Computed values

## ordered KBa<sub>0.5</sub>Ca<sub>0.5</sub>NbO<sub>4</sub> (No. 164)
DFT-r2SCAN results
bulk modulus: 59 GPa

## AlCu<sub>2</sub>LaSi (No. 129)
DFT-r2SCAN results
bulk modulus: 102 GPa

## CrRh4 (I4/m)
DFT-r2SCAN results
bulk modulus: 236 GPa

## Ba<sub>14</sub>LiN<sub>6</sub>Na<sub>14</sub> (No. 225)
DFT-r2SCAN results
bulk modulus: 7 GPa

## B<sub>4</sub>SiTa<sub>3</sub>W (No. 59)
DFT-r2SCAN results
bulk modulus: 294 GPa

## CrMoTa<sub>2</sub> (No. 225)
DFT-r2SCAN results
bulk modulus: 233 GPa

## Au<sub>2</sub>Sb<sub>4</sub>Sr<sub>3</sub>Zn<sub>2</sub> (No. 164)
r²SCAN+rVV10 results
bulk modulus: 54 GPa

## BiCu<sub>6</sub>O<sub>8</sub> (No. 225)
DFT-r2SCAN results
bulk modulus: 139 GPa

## C<sub>4</sub>KLaN<sub>8</sub>Si (No. 18)
DFT-r2SCAN results
bulk modulus: 45 GPa

## Ge<sub>2</sub>Ir<sub>3</sub>La (No. 191)
DFT-r2SCAN results
bulk modulus: 194 GPa

## Gd3ScO (Pm-3m)
DFT-PBEsol results
remark: not the ground state
bulk modulus: 69 GPa

## GaN<sub>3</sub>Ra<sub>3</sub> (No. 62)
DFT-r2SCAN results
bulk modulus: 31 GPa

## P<sub>12</sub>Sn<sub>3</sub>Sr<sub>14</sub> (No. 146)
r²SCAN+rVV10 results
bulk modulus: 46 GPa

## C6H6AgLiN4 (P21/c)
r²SCAN+rVV10 results
bulk modulus: 12 GPa

## Ga<sub>2</sub>Hf<sub>6</sub>Ni (No. 189)
DFT-r2SCAN results
bulk modulus: 129 GPa

## KMn<sub>3</sub>O<sub>6</sub> (No. 15)
r²SCAN+U results
bulk modulus: 60 GPa

## YAl2 (Fd-3m)
rVV10 results
bulk modulus: 82 GPa
lab value: bulk modulus 80 GPa

## BiPSr<sub>2</sub>Zn (No. 11)
r²SCAN+rVV10 results
bulk modulus: 36 GPa

## astrakhanite (Na<sub>2</sub>Mg(SO<sub>4</sub>)<sub>2</sub>·4H<sub>2</sub>O)
DFT-r2SCAN results
bulk modulus: 38 GPa
lab value: bulk modulus 36 GPa (by x-ray diffraction under pressure, on a single crystal)

## Cu<sub>8</sub>Ni (No. 139)
DFT-PBEsol results
bulk modulus: 176 GPa

## YZr3 (P63/mmc)
DFT-r2SCAN results
bulk modulus: 77 GPa

## AuRhTi<sub>2</sub> (No. 123)
DFT-r2SCAN results
bulk modulus: 172 GPa

## clausthalite (PbSe)
RPBE results
bulk modulus: 41 GPa
lab value: bulk modulus 47.7 GPa (cubic, from single-crystal elastic constants)

## pyrochlore O<sub>7</sub>Ru<sub>2</sub>Y<sub>2</sub>
DFT-r2SCAN results
bulk modulus: 208 GPa

## MnPtSb (No. 216)
DFT-r2SCAN results
bulk modulus: 118 GPa

## Au7Co (Fm-3m)
DFT-r2SCAN results
remark: not the ground state
bulk modulus: 153 GPa

## Au<sub>2</sub>YZn<sub>2</sub> (No. 139)
DFT-r2SCAN results
bulk modulus: 104 GPa

## cubic Gd<sub>2</sub>O<sub>3</sub>
DFT-r2SCAN results
bulk modulus: 141 GPa
lab value: bulk modulus 118 GPa (cubic C-type, Birch-Murnaghan fit with free pressure derivative 13.9, uncertainty 21 GPa, high-pressure XRD)

## BaClNO<sub>3</sub> (No. 62)
DFT-r2SCAN results
bulk modulus: 36 GPa

## Ti2CrPt9 (P4/mmm)
DFT-r2SCAN results
bulk modulus: 248 GPa

## TaV3Se8 (P-6m2)
r²SCAN+rVV10 results
bulk modulus: 44 GPa

## As<sub>2</sub>Co<sub>2</sub>NSr<sub>2</sub> (No. 12)
DFT-r2SCAN results
bulk modulus: 64 GPa